Task: estimate the r²SCAN+SOC result for Nb2VAu2 [I4/mmm, no. 139].
Answer: ΔEf -0.2 eV/atom

Task: estimate the r²SCAN result for La2YZrP4 [P2/m, no. 10] (remark: metallic, and in good metals electrons carry most of the heat).
Answer: Pugh's ductility index (B/G) 1.56, longitudinal sound velocity 5.85 km/s, shear wave velocity 3.44 km/s, average sound speed v_avg 3.81 km/s, Debye characteristic temperature 394 K and minimum lattice thermal conductivity 0.86 W/m-K

Q: What does GGA-PBEsol give for Ga3Al2P4Sb [Imm2, no. 44] (+4.5% (001) biaxial strain)?
A: The average electron effective mass is 0.18 m_e.

Task: estimate the r²SCAN+rVV10 result for spinel ZnCr2Se4.
Answer: cohesive energy (Ec) 3.72 eV/atom

Task: estimate the r²SCAN result for Ba2AuScO6 [Fm-3m] (at 600 K).
Answer: lattice thermal conductivity 3.4 W/m-K, lattice thermal conductivity without isotope scattering 3.4 W/m-K, phonon thermal conductivity for a grain size of 100 nm 2.7 W/m-K, thermal diffusivity of the lattice 1.2 mm²/s, isochoric volumetric heat capacity 2.85 MJ/(m³ K) and Cv-weighted anharmonic phonon linewidth as % of frequency 4.2

Q: What does r²SCAN give for wurtz-stannite Cu2CdSiS4?
A: The Frohlich mass (hole) is 1.1 m_e and the Fröhlich effective mass for electrons is 0.23 m_e.

Q: What does r²SCAN give for Mg2IrAl3 [P6_3/mmc, no. 194]?
A: The average Bader charge of Mg is 1.60 e, the average Bader charge of Ir is -5.03 e and the average Bader charge of Al is 0.61 e.

Task: estimate the r²SCAN with HSE06 band edges result for Ni vacancy in Ti2Ni2GaSb [I-42d] (in the growth that favours it most).
Answer: energy of defect formation with the Fermi level at the gap centre 1.35 eV

Task: estimate the r²SCAN result for Li7P3S11 [P-1, no. 2].
Answer: mean atomic volume 20 Å^3/atom
As measured, it has a volume of 19.75 Å³/atom (diffraction).

Task: estimate the MACE-MPA-0 (machine-learned potential) result for NbPtCu [P-6m2].
Answer: lowest zone-center optical phonon frequency (negative if imaginary) 61.51 cm-1

Q: What does r²SCAN+rVV10 give for PdSbTe4 [P2/m, no. 10] (remark: metallic, and in good metals electrons carry most of the heat)?
A: The Pugh's ductility index (B/G) is 3.00, the longitudinal sound velocity is 3.15 km/s, the shear wave velocity is 1.51 km/s, the average sound speed v_avg is 1.70 km/s, the Debye characteristic temperature is 167 K and the minimum lattice thermal conductivity is 0.37 W/m-K.

Task: estimate the SevenNet-0 (machine-learned potential) result for ZnSiO3 [R3c].
Answer: Hill shear modulus 118.0 GPa, VRH Young's modulus 299.1 GPa, C11 438.6 GPa, C12 186.7 GPa, C13 100.3 GPa and C33 325.6 GPa

Q: What does AFQMC give for NaLiCdO2 [P3m1, no. 156]?
A: The atomisation energy per atom is 3.404 eV/atom.

Task: estimate the r²SCAN result for Ga3AlSbAs3 [Amm2, no. 38].
Answer: lowest zone-center optical phonon frequency (negative if imaginary) 53.57 cm-1, mean κ_lat (T = 300 K) 26.46 W/m-K and average lattice thermal conductivity of the isotopically pure crystal at 300 K 26.95 W/m-K

Q: What does r²SCAN+rVV10 with HSE06 band edges give for an interstitial chromium atom (Cr(i)) in InAs (at the defect's most favorable μ limit) (remark: further charges may be stable)?
A: The energy of defect formation with the Fermi level at the gap centre is 1.04 eV.

Task: estimate the r²SCAN+D3(BJ) result for a substitutional cadmium impurity at the gallium site (Cd(Ga)) in Ti3Zn2Ga [C2/m, no. 12] (1/6 substitution).
Answer: electronic DOS in a window of about ±0.4 eV centered on the Fermi energy 0.847 states/eV per atom

Task: estimate the r²SCAN result for Mn4GeSiC2 [P-6m2].
Answer: Mn–C nearest-neighbor distance 1.98 Å, Mn–Si nearest-neighbor distance 2.51 Å and Mn–Ge nearest-neighbor distance 2.58 Å

Q: What does r²SCAN+rVV10 give for C12H17AlK4O18 [P-1]?
A: The distance to the convex hull is 90 meV atom⁻¹, the atomisation energy per atom is 4.82 eV/atom and the crystal density is 2.02 g/cm^3.

Q: What does r²SCAN+rVV10 give for BaAg2GeTe3Se [P1, no. 1]?
A: The elastic constant C44 is 12.1 GPa, the elastic constant C55 is 13.3 GPa, the elastic constant C66 is 14.0 GPa, the elastic constant C14 is -4.3 GPa, the elastic constant C15 is 7.2 GPa and the elastic constant C16 is -8.0 GPa.

Task: estimate the r²SCAN result for Al7As2Sb5 [R3m, no. 160] (uniaxial strain ε = +1% along [11-20]).
Answer: calculated direct gap Eg,dir 0.712 eV

Task: estimate the r²SCAN result for InGa6Sb7 [R3, no. 146].
Answer: ΔEf -0.2 eV/atom

Q: What does r²SCAN+rVV10 give for Sc2Si2O7(110) covered by Cr(110) (remark: this method failed a lab check: a work of adhesion's change between two substrates)?
A: The work of separation is 1.49 J/m2, the work of adhesion (capped at twice the metal surface energy) is 1.49 J/m2 and the contact angle θ is 122 degrees.

Task: estimate the r²SCAN result for LiEuGe2 [Pnma, no. 62].
Answer: Eu 5d projected DOS at the Fermi level (states/eV per Eu atom) 0.38, Eu 4f projected DOS at the Fermi level (states/eV per Eu atom) 1.31, Ge 4s projected DOS at the Fermi level (states/eV per Ge atom) 0.015 and Ge 4p projected DOS at the Fermi level (states/eV per Ge atom) 0.27

Task: estimate the r²SCAN+rVV10 result for amorphous Hf51Nb28Si16Al5 oxide (remark: a learned potential made the glass).
Answer: mass per unit volume 6.374 g/cm^3, tensile modulus 105.160 GPa, average coordination number of the cations 5.638, average bond length 1.999 Å and energy of formation from the elements -3.298 eV/atom

Task: estimate the GGA-PBEsol result for a substitutional vanadium impurity at the titanium site in Ti2In [I4/mmm, no. 139] (1/18 substitution).
Answer: electronic DOS in a window of about ±0.4 eV centered on the Fermi energy 1.023 states/eV per atom, spin polarisation of the electronic states near the Fermi level -0.60 %, total spin moment per cell 0.449 Bohr magnetons and largest on-site spin moment 0.785 Bohr magnetons

Q: What does GGA-PBEsol give for CaFe2O4-type SrIn2O4 (uniaxial strain ε = +1.2% along [001])?
A: The calculated direct gap Eg,dir is 1.988 eV.
Experiment gives unstrained SrIn2O4 (orthorhombic, Pnma) a band gap of 3.8 eV (powder, UV-vis diffuse reflectance).

Q: What does HSE06+D3(BJ) give for C4H4AlI3N2 [P-1, no. 2] (fixed C4H4GaI3N2 cell)?
A: The calculated direct gap Eg,dir is 3.196 eV.

Task: estimate the HSE06 + spin-orbit coupling result for holes in SrGa2P2 [R-3m].
Answer: maximum S²σ/τ at 300 K 2.3 ×10¹⁰ W/(m K² s), maximum S²σ/τ at 600 K 6.3 ×10¹⁰ W/(m K² s) and maximum S²σ/τ at 900 K 11 ×10¹⁰ W/(m K² s)

Task: estimate the r²SCAN+U+rVV10 result for MgNiCo5O12 [P1, no. 1].
Answer: elastic constant C24 0.5 GPa, elastic constant C25 3.0 GPa, elastic constant C26 -0.4 GPa, elastic constant C34 0.2 GPa, elastic constant C35 -0.2 GPa and elastic constant C36 -0.1 GPa

Task: estimate the r²SCAN+rVV10 shifted to the HSE06 gap result for Rb3Np3ZrSe8 [R-3m, no. 166].
Answer: calculated absorption edge offset above Eg 0.21 eV, energy at which direct absorption first reaches 10 per micrometre 1.77 eV, α at 589 nm (direct transitions only) 12 per μm and theoretical maximum power conversion efficiency of a 0.5 μm thick solar cell from direct absorption 26.2 %

Task: estimate the rev-vdW-DF2 result for SrTa2O6 [Pnma, no. 62].
Answer: calculated band gap 3.4 eV
As measured, it has a band gap of 4.4 eV (orthorhombic).

Task: estimate the derived from AMSET without the carriers' screening of phonons (r²SCAN's bands fitted to HSE06's, with spin-orbit coupling), and from the phonons' Boltzmann equation (r²SCAN) result for Cd2SiS4 [I-42m, no. 121].
Answer: maximum n-type thermoelectric figure of merit at 600 K (κL scaled from 300 K) 0.076